Q: What cell volume V has been measured for EuIr3Ge7 (R-3c, hexagonal axes, 66 atoms per cell, X-ray powder diffraction)?
A: 1117 Å³.

Task: give the experimental result for Nb2SbC (P63/mmc, Z = 2, powder, X-ray diffraction).
Answer: cell volume V 126.8 Å³

Q: What cell volume V has been measured for C3H5O2N3 (P-1, 52 atoms per cell, 298 K, diffraction)?
A: 474.2 Å³.

Q: What cell volume V has been measured for GdGa (Cmcm, 8 atoms per cell, polycrystal, 295 K, powder X-ray diffraction)?
A: 196.7 Å³.

Q: What cell volume V has been measured for GaSb (zincblende, F-43m, Z = 4)?
A: 226.4 Å³.

Task: give the experimental result for LuB2 (hexagonal AlB2 type, P6/mmm, 3 atoms per cell, powder XRD).
Answer: cell volume V 33.56 Å³

Q: What cell volume V has been measured for CsGdSiS4 (P212121, 28 atoms per cell, diffraction)?
A: 756.1 Å³.

Task: give the experimental result for CaTl (CsCl type, Pm-3m, Z = 1).
Answer: cell volume V 57.07 Å³

Task: give the experimental result for C6H5O (P21/c, 96 atoms per cell, 270 K, diffraction).
Answer: cell volume V 921 Å³

Task: give the experimental result for Ba2MnZn2As2O2 (Sr2Mn2As2O2 type, I4/mmm, 18 atoms per cell, neutron diffraction).
Answer: cell volume V 351.2 Å³

Task: give the experimental result for H3C4NO3 (P21/c, 44 atoms per cell, 150 K, diffraction).
Answer: cell volume V 437.3 Å³

Q: What cell volume V has been measured for Mn3TeO6 (R-3, hexagonal axes, 60 atoms per cell, 5 K, neutron powder diffraction)?
A: 722.7 Å³.

Task: give the experimental result for VAl3 (TiAl3 type, I4/mmm, Z = 4, face-centred tetragonal cell).
Answer: cell volume V 237.7 Å³

Task: give the experimental result for Tb3Ir2Ge3 (Cmcm, Z = 4, single crystal, single-crystal X-ray diffraction).
Answer: cell volume V 641.1 Å³

Task: give the experimental result for FeTiO3 (ilmenite, R-3, hexagonal axes, Z = 6).
Answer: cell volume V 315.7 Å³

Task: give the experimental result for CaZrO3 (Pm-3m, Z = 1, diffraction).
Answer: cell volume V 64.96 Å³